Sr2CrRuO6 (R-3), double counting: following, kelvin: 600 | PBEsol+DMFT at 600 K | relative DMFT spectral weight of the magnetic ions at the poorer gap edge (taken as 0 for no gap or a gap set by a wide band): 46 %
rutile germanium(IV) oxide (P42/mnm), biaxial ε_∥ = -0.75%, (001) plane | revPBE | theoretical energy gap: 1.47 eV [measured: unstrained GeO2 (rutile, P42/mnm): band gap = 4.6 eV (single crystal, spectroscopic ellipsometry)]
MgSi(BO3)2 (R-3) | HSE06 | theoretical smallest direct gap: 8.11 eV | density ρ: 3.45 g/cm^3 | decomposition energy ΔE_d (compound minus competing phases): 88 meV/atom
LiNb2Se4 (P-3m1) | r²SCAN+D4 | barrier height for layer gliding: 1.98 meV/Å² | interlayer sliding barrier (at the harder gap if there are two): 1.98 meV/Å²
TiO(SO4) (titanium oxide sulfate) (C2/c) | r²SCAN+D4 | theoretical smallest direct gap: 3.11 eV
HfFeP (Pnma) | r2SCAN | density ρ: 10.45 g/cm^3 | decomposition energy ΔE_d (compound minus competing phases): 2 meV/atom | E_coh per atom: 5.76 eV per atom | N(E_F): 0.39 per eV per atom
K3AgO (Pm-3m) | r²SCAN+rVV10 | volume: 28.9 Å^3/atom
BaRh4Al2As2(0 0 1) (I4/mmm) | r2SCAN | work function: 1.49 eV